Simulation summary

When Ba2SrSb2 (space group #62) is calculated with r2SCAN, the density is 4.74 g/cm³, the energy above competing phases is 21 meV/atom and the cohesive energy is 3.46 eV/atom.

When ScZrTe2 (space group #164) is calculated with r2SCAN+rVV10, the magnetic moment is 0.00 μB per atom.

We ran r2SCAN on ReMn2Rh3 (space group P4/mmm) and found that its largest atomic moment is 3.79 μB, its magnetisation is 0.00 T, its size of the spin polarisation at Fermi level is 0.0 % and its lead of parallel spins over the best other order is -292 meV per magnetic atom.

In the lab, unstrained MgB2 (P6/mmm) shows a volume of 9.68 Å³/atom (diffraction). We ran PBE on AlB2-type MgB2 (-1.6% axial strain in the [0001] direction) and found that its volume is 9.5 Å³ per atom.

We ran HSE06 on NaHfON (space group R-3m) and found that its calculated least direct gap is 5.13 eV.

We ran HSE06+D3 on ordered HfSe0.5S2.5 (space group #6) and found that its magnetic moment is 0.00 μB per atom.

When YScO3 (space group R-3c) is calculated with MACE-MPA-0 (machine-learned potential), the lowest optical phonon at the zone centre (negative if imaginary) is -173.2 cm⁻¹.

We ran PET-OMat-S (machine-learned potential) on the (10-10) surface of TiCrP (space group P-62m) (16.6 Å film) and found that its surface energy is 2.36 J/m².

When the (11-20) facet of Sr2N (space group #166) (9.5 Å thick film) is calculated with r2SCAN+D3(BJ), the density of states within about 0.2 eV of the Fermi level is 0.355 states/eV per atom.

We ran PBEsol on VFeSb (space group #216) (at 6 GPa) and found that its volume is 15.1 Å³ per atom.

We ran PBE on RbO4Cl (space group #216) (at the lattice parameters of CsO4Cl) and found that its lowest optical phonon at the zone centre (negative if imaginary) is -58.60 cm⁻¹.

When YInZn2Si2N6 (space group #1) is calculated with r2SCAN, the mean distance from In to its 5 nearest neighbours is 2.331 Å.

We ran a learned potential, quasi-harmonic to first order, on a structure that the potential relaxed and DFT didn't on KSi2N3 (space group Cmc21) and found that its mean linear thermal expansion at 300 K by a learned potential is 3.4 10⁻⁶/K, its mean linear thermal expansion from 300 to 1000 K by a learned potential is 5.0 10⁻⁶/K, its mean Grüneisen parameter at 300 K by a learned potential is 0.89, its thermal pressure coefficient at 300 K by a learned potential is 2.04 MPa/K, its thermal expansion along a at 300 K by a learned potential is 1.8 10⁻⁶/K and its thermal expansion along b at 300 K by a learned potential is 4.7 10⁻⁶/K.

When SrCrO2 (space group #123) (gap: own, wavelength: 589, thickness: 500) is calculated with r2SCAN+U+rVV10 with independent particles and r2SCAN+U+rVV10's gap, at long wavelengths, the long-wave refractive index by independent particles is 2.37 and the long-wave birefringence by independent particles is 0.259.

When WGeSi (space group I4mm) is calculated with r2SCAN, the phonon-limited resistivity at 300 K is 14.0 μΩ cm.

When NbSiAs (space group #129) is calculated with r2SCAN+SOC, the density of states within about 0.2 eV of the Fermi level is 0.181 states/eV per atom.